At the r²SCAN level, YCr$_{4}$C$_{4}$ in I4/m, no. 87 shows an elastic constant (C16) of -3.7 GPa.
At the r2SCAN+rVV10 shifted to the HSE06 gap level, C$_{16}$H$_{16}$O$_{2}$S in P-1, no. 2 shows a refractive index at 589 nm (at 41° from c) of 1.72, a refractive index at 589 nm (at 16° from a) of 1.88 and a refractive index at 589 nm (at 43° from b) of 2.05.
At the r²SCAN level, Ta$_{2}$Co$_{2}$Pd in P4/mbm, no. 127 shows an absorption of a small sphere in water (400 to 700 nm) of 9.4 μm²/μm³ and an absorption of a small sphere in water (700 to 1350 nm) of 4.3 μm²/μm³.
According to HSE06+D3, La$_{3}$LuSe$_{6}$ in Pnnm, no. 58 has a calculated least direct gap of 0.84 eV. When La3LuSe6 (Pnnm) is measured, the band gap is 1.26 eV (powder, diffuse reflectance).
At the HSE06 with spin–orbit coupling level, Al$_{2}$SiSe in I-42d, no. 122 shows a undoped Seebeck coefficient with scattering by density of states (900 K) of -899 μV/K.
At the r²SCAN level, Zr$_{3}$Ni$_{2}$PtAl$_{3}$ in P-62m, no. 189 shows a reflectance (450 nm) of 52 %, a reflectance (550 nm) of 54 %, a reflectance (633 nm) of 54 % and a reflectance (650 nm) of 54 %.
At the BEEF-vdW level, FeGa2S4 in C2/m shows an energy of formation of -0.61 eV per atom.
According to r²SCAN, Ce$_{2}$OS$_{2}$ in P2$_{1}$/c, no. 14 has a net moment of 0.40 μB per atom.
At the r²SCAN level, ordered ScZn$_{2.5}$Hg$_{0.5}$ in Amm2, no. 38 shows a density of states within about 0.2 eV of the Fermi level of 0.452 states/eV per atom.
According to PET-OMAD-S (machine-learned potential), MgAg$_{2}$PbS$_{4}$ in P-42m, no. 111 has a shear modulus (Hill average) of 16.83 GPa, a Young's modulus (Hill average) of 45.83 GPa, an elastic constant C11 of 67.90 GPa, an elastic constant C12 of 48.51 GPa, an elastic constant C13 of 48.30 GPa and an elastic constant C33 of 70.35 GPa.
According to vdW-DF-cx, L12 CrPt3 in Pm-3m has a spin moment of Cr of 2.68 μB and a spin moment of Pt of 0.04 μB. Measurements on it find an ordered moment of 2.88 μB (for Cr, polarized neutron diffraction) and an ordered moment of 0.27 μB (Cu3Au type, for Pt, ordered state).
At the r2SCAN+U level, CuGeF$_{6}$ in P-1, no. 2 (remark: the magnetic order is undecided) shows a largest atomic moment of 0.84 μB, a magnetisation of 0.00 T and a lead of parallel spins over the best other order of 0.0 meV per magnetic atom.